| Compound | Symmetry | Case | Theory | Remark | Result | observed |
|---|---|---|---|---|---|---|
| Sc3RuAl3Ge2 | P-62m | 99Ru Mössbauer spectrum | DFT-r2SCAN | - | isomer shift against Ru metal (Ru) -0.16 mm/s; quadrupole coupling (Ru) 0.09 mm/s; field gradient Vzz (Ru) 1.22 ×10²¹ V/m²; field gradient's asymmetry (Ru) 0.00 | - |
| zinc-blende gallium(III) nitride | - | at 8 GPa | Tersoff (force field) | without LO-TO splitting | highest zone-center phonon frequency 829 cm⁻¹ | GaN (F-43m) at ambient pressure: highest zone-centre phonon = 552 cm⁻¹ |
| Ga4RhSr | Pmma | - | DFT-r2SCAN | - | shear modulus 37.2 GPa; Young's modulus 94.3 GPa; Poisson ratio 0.27; density 6.71 g/cm³; hydrostatic bulk modulus 65.8 GPa; universal anisotropy index 0.79 | - |
| Br8MgMn3 | R-3m | - | DFT-HSE06 | - | sizes of the largest moments within atomic spheres (Mn) 4.57 μB | - |
| SrAuIn2Ge | I4mm | - | DFT-r2SCAN | - | plasma energy 4.4 eV; root mean square Fermi speed 0.93 ×10⁶ m/s; states of both spins at Fermi level 0.21 per eV per atom; electron phonon coupling lambda 0.32; transport electron phonon coupling 0.31; phonon energy below which half of the transport coupling lies 8.5 meV | - |
| STaTe | F-43m | at the lattice parameters of HfSTe | DFT-r2SCAN | - | mean distance to the nearest neighbour 2.625 Å; mean distance from the Ta site to its 3 nearest neighbours 2.425 Å | - |
| N4Na2PuTh | P2/m | - | DFT-HSE06 | - | computed band gap 1.40 eV | - |
| wurtzite cadmium(II) oxide | - | +4.5% (10-10) biaxial strain | DFT-r2SCAN | - | lowest optical phonon at the zone centre (negative if imaginary) 51.31 cm⁻¹ | - |
| SeSn3Te2 | P-3m1 | +0.5% axial strain in the [0001] direction | DFT-r2SCAN | - | energy relative to the unstrained cell 0.123 meV/atom; uniaxial stress, positive in tension 0.260 GPa | - |
| GeOs2Si | P2_1 | - | HSEsol | - | computed band gap 0.98 eV | - |
| AgO8ScW2 | C2/c | temperature: 600 K | DFT-r2SCAN | - | median speed (heat carriers along the best direction) 1.9 km/s; median lifetime (heat carriers along the best direction) 3.3 ps | - |
| zinc-blende indium(III) phosphide | - | - | PBEsol, with HSE06's band energies | - | momentum relaxation time of holes 69 fs; hole mobility from full matrix elements, along the best axis 220 cm²/(V s); size of the Seebeck coefficient with 10¹⁸ holes per cm³, by that model 440 μV/K; holes' density-of-states mass on HSE06's bands 0.87 mₑ; weighted electron mobility, the mobility times the density-of-states mass to the power 3/2 140 cm²/(V s); weighted hole mobility, the mobility times the density-of-states mass to the power 3/2 180 cm²/(V s) | - |
| AtBaH2 | Fmmm | - | r²SCAN+rVV10 shifted to the HSE06 gap | - | refractive index at 589 nm (along a) 2.11; refractive index at 589 nm (along b) 2.08; refractive index at 589 nm (along c) 2.06 | - |
| chromium monoarsenide(0001) surface | P6_3/mmc | Cr termination above As | DFT-r2SCAN | - | work function 3.53 eV | - |
| gamma-magnesium silver antimonide | - | - | r²SCAN+rVV10 | - | mean phonon frequency (Mg) 180 cm-1; mean phonon frequency (Ag) 103 cm-1; mean phonon frequency (Sb) 110 cm-1 | - |
| Cs2La2Se6Zr | C2/m | - | r²SCAN + spin-orbit coupling | - | valence spin splitting 0.00 meV; valence spin splitting coefficient α 0.00 eV Å; conduction spin splitting 0.00 meV; conduction spin splitting coefficient α 0.00 eV Å | - |